amorphous O₀.₆La₀.₄, interstitial cobalt by HSE06 (remark: this method missed its lab check; a learned potential made the glass; only 2 of 5 sites gave a value) => std. dev. over sites, vertical level vs. VBM, +2 → +1 0.14 eV
V₂Al₂BaO₈ (space group P-3), same cell size and shape as BaAl₂Zr₂O₈ by PBEsol+U => theoretical VBM–CBM gap 0.00 eV
Mg₂FeO₅B ludwigite by r²SCAN+U => magnetic moment per atom 0.00 μ_B/atom
MoZn (space group I4/mmm), +2% biaxial strain in the (100) plane, other dimensions held by PET-OMAD-S (machine-learned potential) => strain energy 13.69 meV per atom, average in-plane stress (σxx + σyy)/2 (tensile > 0) 7.123 GPa
PdS₂/WS₂ heterobilayer by r²SCAN+rVV10 with HSE06 band edges => barrier height for electrons going from WS₂ to PdS₂ -0.190 eV
Ag2BeSiS4 (space group I-4), holes by HSE06 + SOC => maximum power factor per unit relaxation time (PF/τ) at room temperature 26 ×10¹⁰ W/(m K² s), maximum power factor per unit relaxation time (PF/τ) at 600 K 51 ×10¹⁰ W/(m K² s), maximum power factor per unit relaxation time (PF/τ) at 900 K 61 ×10¹⁰ W/(m K² s)
CrHgBr₃ (space group R-3) by r²SCAN+U+rVV10 => electric field gradient Vzz at Cr 0.194 ×10²¹ V/m², EFG asymmetry parameter η at the Cr site 0.00, Cr quadrupolar coupling constant CQ (absolute value) 0.705 MHz, position of the highest-frequency peak in the chromium NQR spectrum 0.352 MHz, electric field gradient Vzz at Br -28.5 ×10²¹ V/m², EFG asymmetry parameter η at the Br site 0.18
GaAgP₂Se₆ (space group Pbca) by r²SCAN+rVV10 => hole density-of-states effective mass 2.7 m0, valence band effective density of states Nv at room temperature 1.1e+20 cm^-3, ΔE(VB1–VB2) 0.00 eV
Cu₃BSe₄ (space group I-42m) by HSE06 => theoretical VBM–CBM gap 0.00 eV
CdTe (space group P6422) by r²SCAN => Fröhlich-model mass m* of valence-band holes 0.32 m0, Fröhlich-model mass m* of conduction electrons 0.072 m0
FeCuO₂ (space group C2/m) by vdW-DF-cx => magnetic moment per atom 0.00 μ_B/atom [expt.: FeCuO2 (delafossite, rhombohedral, R-3m): saturation moment per atom 1.25 μB (powder, in a saturating field, 8 K, pulsed-field magnetization)]
Sn₃Zr₅B (space group P6₃/mcm) by r²SCAN => electric field gradient Vzz at Sn -13.6 ×10²¹ V/m², EFG asymmetry parameter η at the Sn site 0.76, electric field gradient Vzz at B 0.44 ×10²¹ V/m², EFG asymmetry parameter η at the B site 0.00, B quadrupolar coupling constant CQ (absolute value) 0.430 MHz, position of the highest-frequency peak in the boron NQR spectrum 0.215 MHz